[hybrid DFT (HSE06)] Ba3P2S8 in R-3m: computed Eg^dir = 2.70 eV, computed band gap in the presence of spin-orbit coupling = 2.68 eV
[r2SCAN+rVV10] KH3Se2O6 in Pbcn, #60: computed Eg^dir = 5.02 eV; vs lab value: optical gap = 4.88 eV (single crystal, 293 K, optical absorption edge)
[r2SCAN0] BeAl2O4 in Pnma: computed Eg^dir = 9.93 eV; vs lab value: band gap = 9.0 eV (approximate value)
[hybrid DFT (HSE06)] Tl3ErBi2S6 in C2/m (remark: 4f levels left out): computed Eg^dir = 1.93 eV
[hybrid DFT (HSE06)] Ca3SiH2 in Cmcm, #63: computed Eg^dir = 0.81 eV, computed band gap in the presence of spin-orbit coupling = 0.81 eV
[r2SCAN+U+rVV10] KVCl5 in Imm2: computed Eg^dir = 1.36 eV
[hybrid DFT (HSE06)] PbZn5S6 in C2/m, #12: computed Eg^dir = 3.03 eV
[hybrid DFT (HSE06)] C15H10Cl2O2 in P-1, #2: computed Eg^dir = 2.51 eV, computed band gap in the presence of spin-orbit coupling = 2.48 eV
[r2SCAN+rVV10] C15H13N5O in P-1: computed Eg^dir = 3.91 eV
[hybrid DFT (HSE06)] Cs2NaRuCl6 in P-3m1: computed Eg^dir = 2.12 eV
[r2SCAN+U] V3O5F in Pmn21: computed Eg^dir = 0.55 eV
[vdW-DF3-opt2] Sr4N2Cl5 in Immm, #71: computed Eg^dir = 0.35 eV
[hybrid DFT (HSE06)] Ba2As2S5 in Pca21, #29: computed Eg^dir = 2.01 eV, computed band gap in the presence of spin-orbit coupling = 2.01 eV; vs lab value: band gap = 2.02 eV (powder, diffuse reflectance)
[hybrid DFT (HSE06)] Ca2Mg(BO3)2 in R-3m, #166: computed Eg^dir = 5.76 eV, computed band gap in the presence of spin-orbit coupling = 5.76 eV
[r2SCAN+rVV10] Cs2U2S5 in Cmce, #64: computed Eg^dir = 0.71 eV, computed band gap in the presence of spin-orbit coupling = 0.56 eV
[hybrid DFT (HSE06)] BiRuO4 in C2/c, #15: computed Eg^dir = 1.56 eV